Computed values

| Compound | Space group | System | expt. | Functional | Remark | Result |
|---|---|---|---|---|---|---|
| AlB2-type niobium diboride | P6/mmm | - | Young's modulus 637 GPa (ε, AlB2 type) | PET-OMAD-S (machine-learned potential) | - | arithmetic mean of the Voigt and Reuss shear moduli 184.2 GPa; polycrystalline Young's modulus (Hill) 444.5 GPa; elastic stiffness c11 523.3 GPa; elastic stiffness c12 99.27 GPa; elastic stiffness c13 175.3 GPa; elastic stiffness c33 344.8 GPa |
| LiMn2P2 | P-4m2 | - | - | r2SCAN meta-GGA | - | ρ 3.31 g cm⁻³; crystal binding energy relative to isolated atoms 3.44 eV per atom; electronic DOS g(E_F) 0.213 per eV per atom |
| BaLi₂S₄Sn | I4̄2m | - | - | r2SCAN meta-GGA | - | atomic volume 24.0 Å3/atom |
| tetragonal hafnium(II) hydride | - | (001)-plane biaxial strain: +1.6% | - | r2SCAN meta-GGA | - | ρλ along the c-axis 19.27 10⁻¹⁶ Ω m²; elastic strain energy 3.156 meV atom⁻¹; average in-plane normal stress (+ tensile, − compressive) 3.573 GPa |
| FeSi-type AlPt | - | pressurized to 6 GPa | AlPt (FeSi type, P213) at ambient pressure: a = 4.863 Å (powder XRD with LaB6 standard); AlPt (P213) at ambient pressure: density 12.8 g/cm³ (X-ray) | DFT (PBEsol) | - | a-axis length 4.823 Å; ρ 13.14 g cm⁻³; average nearest-neighbor distance 2.574 Å; minimum first-shell coordination distance d_min of Al 2.574 Å; maximum first-shell bond length around aluminum 2.587 Å; relative change in volume ΔV/V_0 -2.743 % |
| C₂HfSi | P4̄m2 | - | - | DFT (PBEsol) | - | bulk elastic modulus 176 GPa |
| zinc nitride fluoride | Pmc2₁ | - | - | the Wannier-Mott model (on r2SCAN's masses and permittivity) | - | exciton Bohr radius (Wannier-Mott model) 10.6 Å; excitonic binding energy E_B from the Mott–Wannier model 0.161 eV |
| MgO₃Zn₂ | I4̄m2 | uniaxial strain ε = +4.5% along [001] | - | RPBE+D3 | - | orientationally averaged effective hole mass (harmonic average) 0.699 m_e |
| SSb₂Te₂ | R3m | 2D sheet, 3-layer slab | - | DFT-LDA | doubtful: it includes the strain energy of another functional's geometry | cleavage energy 0.47 J/m² |
| Ge₂MnNiTh | I4̄m2 | - | - | r2SCAN meta-GGA | - | ρ 9.18 g cm⁻³; crystal binding energy relative to isolated atoms 4.94 eV per atom; electronic DOS g(E_F) 0.441 per eV per atom |
| LaFeSnH | P4/nmm | - | - | r2SCAN meta-GGA | - | ρ 6.83 g cm⁻³; energy relative to the most stable decomposition products 136 meV atom⁻¹; crystal binding energy relative to isolated atoms 4.03 eV per atom; electronic DOS g(E_F) 0.04 per eV per atom |
| Nb2CN | R-3m | - | - | time-dependent LDA | - | main EELS peak energy (TDDFT) 24.6 eV |